r²SCAN+rVV10 run on hexagonal La₃AgSnSe₇ in P6₃ finished: volume = 27 Å³/atom
revPBE+D3 run on marcasite-type FeSe₂ in Pnnm finished: volume = 16 Å³/atom; vs lab value: volume = 16.61 Å³/atom (diffraction)
r²SCAN+rVV10 run on monoclinic C₁₃H₁₄N₂O₂S in P2₁ finished: volume = 9 Å³/atom
LDA run on rhombohedral InAl₅Sb₆ in R3 finished: volume = 29 Å³/atom
r²SCAN+rVV10 run on AlC in R-3m finished: volume = 11 Å³/atom
CHGNet 0.3.0 (machine-learned potential) run on orthorhombic LaNi₂Ge in Cmcm, +1.6% biaxial strain parallel to (001) finished: volume = 18 Å³/atom
PET-MAD-S 1.6+D3(BJ) (machine-learned potential) run on monoclinic C₂N₂S₄ in P2₁/c finished: volume = 21 Å³/atom
MACE-MPA-0 (machine-learned potential) run on K4Na4SOSe2 in I4mm finished: volume = 26 Å³/atom
r2SCAN run on hcp Pb finished: volume = 31 Å³/atom; vs lab value: volume = 29.31 Å³/atom (diffraction)
r2SCAN run on monoclinic Pd₄InBi in C2/m finished: volume = 18 Å³/atom
r2SCAN run on rhombohedral Na₇Sr₈Mg₉ in R3̄m finished: volume = 36 Å³/atom
r²SCAN+U run on CuPd3O6 in P1 finished: volume = 11 Å³/atom